{"compound": "ScMg5Rh6", "space_group": "Cmmm", "method": "DFT (r2SCAN)", "shear modulus [GPa]": 66.0, "modulus of elasticity [GPa]": 170, "Poisson coefficient": 0.28, "mass density [g/cm3]": 7.22, "bulk modulus [GPa]": 131, "universal elastic anisotropy index": 0.09}
{"compound": "Hf6Ni16Ge7", "space_group": "Fm-3m", "method": "DFT (r2SCAN)", "shear modulus [GPa]": 96.1, "modulus of elasticity [GPa]": 248, "Poisson coefficient": 0.29, "mass density [g/cm3]": 11, "bulk modulus [GPa]": 199, "universal elastic anisotropy index": 0.00}
{"compound": "CaAg6Al6", "space_group": "Immm", "method": "DFT (r2SCAN)", "shear modulus [GPa]": 40.3, "modulus of elasticity [GPa]": 105, "Poisson coefficient": 0.30, "mass density [g/cm3]": 6.18, "bulk modulus [GPa]": 89.4, "universal elastic anisotropy index": 0.27}
{"compound": "MgP2", "space_group": "C2/m", "method": "r²SCAN+rVV10", "shear modulus [GPa]": 14, "modulus of elasticity [GPa]": 37}
{"compound": "wurtzite cadmium monosulfide", "method": "r²SCAN+rVV10", "shear modulus [GPa]": 15.8, "modulus of elasticity [GPa]": 43.8, "Poisson coefficient": 0.38, "mass density [g/cm3]": 4.79, "bulk modulus [GPa]": 62.9, "universal elastic anisotropy index": 0.18, "expt.": "shear modulus = 15 GPa (hexagonal, polycrystal, 293 K), Young's modulus = 42 GPa (hexagonal, 293 K, polycrystal average from single-crystal data), Poisson's ratio = 0.364 (isotropic average of measured elastic constants), density = 4.82 g/cm³ (300 K), bulk modulus = 62.7 GPa (greenockite, single crystal, 298 K, adiabatic)"}
{"compound": "Y6PtSn2", "space_group": "P-62m", "method": "DFT (r2SCAN)", "shear modulus [GPa]": 29.0, "modulus of elasticity [GPa]": 75.8, "Poisson coefficient": 0.31, "mass density [g/cm3]": 6.38, "bulk modulus [GPa]": 66.3, "universal elastic anisotropy index": 0.87}
{"compound": "Sc2RhAg", "space_group": "P4/mmm", "method": "DFT (r2SCAN)", "shear modulus [GPa]": 27.2, "modulus of elasticity [GPa]": 75.4, "Poisson coefficient": 0.39, "mass density [g/cm3]": 6.84, "bulk modulus [GPa]": 109, "universal elastic anisotropy index": 1.7}
{"compound": "dilithium cuprate (Li2CuO2)", "space_group": "C2/m", "method": "DFT (r2SCAN)", "shear modulus [GPa]": 54.0, "modulus of elasticity [GPa]": 137, "Poisson coefficient": 0.27, "mass density [g/cm3]": 3.98, "bulk modulus [GPa]": 88.1, "universal elastic anisotropy index": 1.8, "expt.": "Li2CuO2 (Immm): density = 3.68 g/cm³ (single crystal, X-ray diffraction)"}
{"compound": "ordered BiIn0.5Ga0.5O3", "space_group": "P21/c", "method": "DFT (r2SCAN)", "shear modulus [GPa]": 62.5, "modulus of elasticity [GPa]": 166, "Poisson coefficient": 0.33, "mass density [g/cm3]": 9.13, "bulk modulus [GPa]": 160, "universal elastic anisotropy index": 0.20}
{"compound": "MoNi6Au", "space_group": "P4/mmm", "method": "DFT (r2SCAN)", "shear modulus [GPa]": 93.2, "modulus of elasticity [GPa]": 245, "Poisson coefficient": 0.32, "mass density [g/cm3]": 11.3, "bulk modulus [GPa]": 222, "universal elastic anisotropy index": 0.53}
{"compound": "CaAu2Zn6", "space_group": "P4/mmm", "method": "DFT (r2SCAN)", "shear modulus [GPa]": 26.7, "modulus of elasticity [GPa]": 72.6, "Poisson coefficient": 0.36, "mass density [g/cm3]": 8.82, "bulk modulus [GPa]": 83.2, "universal elastic anisotropy index": 1.4}
{"compound": "Zr3Mn4Ge4", "space_group": "Immm", "method": "DFT (r2SCAN)", "shear modulus [GPa]": 75.9, "modulus of elasticity [GPa]": 185, "Poisson coefficient": 0.22, "mass density [g/cm3]": 7.10, "bulk modulus [GPa]": 109, "universal elastic anisotropy index": 0.31}
{"compound": "Zr2PtSi2", "space_group": "Immm", "method": "DFT (r2SCAN)", "shear modulus [GPa]": 104, "modulus of elasticity [GPa]": 260}
{"compound": "CuSiF6·4H2O", "space_group": "P21/c", "method": "r²SCAN+rVV10", "shear modulus [GPa]": 19.1, "modulus of elasticity [GPa]": 48.2, "Poisson coefficient": 0.26, "mass density [g/cm3]": 2.75, "bulk modulus [GPa]": 30.8, "universal elastic anisotropy index": 1.5, "expt.": "density = 2.535 g/cm³ (monoclinic)"}
{"compound": "Cs2In2(Te4O10)(TeO3)2", "space_group": "P-1", "method": "DFT (r2SCAN)", "shear modulus [GPa]": 18.4, "modulus of elasticity [GPa]": 46.5, "Poisson coefficient": 0.27, "mass density [g/cm3]": 5.26, "bulk modulus [GPa]": 28.3, "universal elastic anisotropy index": 1.7}
{"compound": "Ca3PCl3 perovskite", "method": "r²SCAN+rVV10", "shear modulus [GPa]": 30.9, "modulus of elasticity [GPa]": 75.7, "Poisson coefficient": 0.22, "mass density [g/cm3]": 2.37, "bulk modulus [GPa]": 45.6, "universal elastic anisotropy index": 0.67}